{"formula": "γ-Ni31Si12", "xc": "r2SCAN meta-GGA", "mean atomic volume [Å³ per atom]": 10.7, "expt.": "volume 11.01 Å³/atom (diffraction)"}
{"formula": "rock-salt HfN", "sg": "Fm-3m", "case": "-1.2% uniaxial strain along [111]", "xc": "LAK", "mean atomic volume [Å³ per atom]": 11.7, "expt.": "unstrained HfN (Fm-3m): volume 11.53 Å³/atom (diffraction)"}